DFT results

According to r²SCAN+rVV10, SrPuI6 (space group C2/c) has a nearest neighbours (Pu–I) of 2.99 Å and a nearest neighbours (Sr–I) of 3.25 Å.
At the r²SCAN+rVV10 level, CsRbGeBr$_4$ (space group I4mm) shows a distance to the next valence band of 1.87 eV.
At the r²SCAN level, zircon-type LuVO$_4$ (at 6 GPa) shows a lattice constant a of 6.920 Å, a lattice constant c of 6.158 Å, a density of 6.529 g/cm³ and a mean distance to the nearest neighbour of 1.780 Å. Measurements on LuVO4 (I41/amd) at ambient pressure find a = 7.025, c = 6.235 Å (powder). Measurements on LuVO4 (zircon-type, I41/amd) find a density of 6.266 g/cm³ (single crystal, 296 K, X-ray density, single-crystal X-ray diffraction).
According to PBEsol, the (103) surface of Pd4InSi (space group Pnma) has a surface energy of 1.5 J/m².
At the r²SCAN level, V5Re4 (space group I4/mmm) shows an absorption of a small sphere in water (400 to 700 nm) of 8.5 μm²/μm³ and an absorption of a small sphere in water (700 to 1350 nm) of 4.5 μm²/μm³.
At the r²SCAN+rVV10 level, the Au(111)/Pb-terminated tetragonal perovskite-type PbTiO$_3$(100) interface shows a spacing of 2.88 Å.
According to Boltzmann equation in r²SCAN, SrAgO$_2$ (space group C2/m) has a share of the lattice thermal conductivity that is tunnelling between modes at 300 K by the Boltzmann equation in r2SCAN of 3.60 %, a ratio of the best direction's lattice thermal conductivity to the worst's at 300 K by the Boltzmann equation in r2SCAN of 1.30, a lattice thermal conductivity in its worst direction at 300 K by the Boltzmann equation in r2SCAN of 5.02 W/(m K), a mean width of the phonons, as a share of their frequency, at 300 K by the Boltzmann equation in r2SCAN of 1.90 %, a mean lattice thermal conductivity at 300 K by the Boltzmann equation in r2SCAN of 5.54 W/(m K) and a mean lattice thermal conductivity in r2SCAN at 300 K in grains of 20 nm of 2.81 W/(m K).
According to PET-OMat-S (machine-learned potential), ordered HgSn$_{0.5}$Si$_{0.5}$P$_2$ (space group I$\bar{4}$) has a formation energy of 0.0 eV per atom.
According to r²SCAN, Hf4AuAlC2 (space group P-6m2) has an electrons per atom (filled shells, C 2p) of 3.3 and a band centre from the Fermi level (filled shells, C 2p) of -3.47 eV.
At the PBEsol level, the (10$\bar{1}$1) face of Li$_2$CeN$_2$ (space group P$\bar{3}$m1) (8.0 Å film) shows a surface energy of 0.8 J/m².
At the r²SCAN level, LaSn$_2$ (space group Cmmm) (remark: metallic, and in good metals electrons carry most of the heat) shows an electronic thermal conductivity by Wiedemann Franz at 300 K of 19 W/(m K), a bulk over shear modulus of 1.83, a longitudinal sound speed of 3.53 km/s, a transverse sound speed of 1.98 km/s, a mean sound speed of 2.21 km/s, a Debye temperature of 212 K and a minimum lattice thermal conductivity of 0.43 W/(m K).
At the PBEsol level, MgB2GeN4 (space group I-42m) shows a lowest optical phonon at the zone centre (negative if imaginary) of 313.0 cm⁻¹, a mean electronic relative permittivity of 5.376, a long-wavelength refractive index (mean over directions) of 2.318 and a birefringence (extraordinary less ordinary index) of 0.098.
At the r²SCAN level, LaOS (space group Cmce) (at 300 K) shows a lattice thermal conductivity within one 100 nm grain (a) of 2.0 W/(m K), a lattice thermal conductivity within one 100 nm grain (b) of 4.9 W/(m K) and a lattice thermal conductivity within one 100 nm grain (c) of 4.8 W/(m K).
According to r²SCAN, Nb$_4$Pt$_5$Sn$_5$ (space group I$\bar{4}$) has an electron mass (in the ab plane) of 1.1 m_e and an electron mass (along c) of 0.38 m_e.
According to r²SCAN+U, MnAs$_2$O$_7$ (space group P2$_1$) has a mean Bader charge (Mn) of 2.12 e, a mean Bader charge (As) of 2.86 e and a mean Bader charge (O) of -1.12 e.
At the r²SCAN+rVV10 level, amorphous Zn$_{0.58}$Sn$_{0.3}$Ga$_{0.12}$O$_{1.36}$ (remark: a learned potential made the glass) shows a density of 5.92 g/cm³.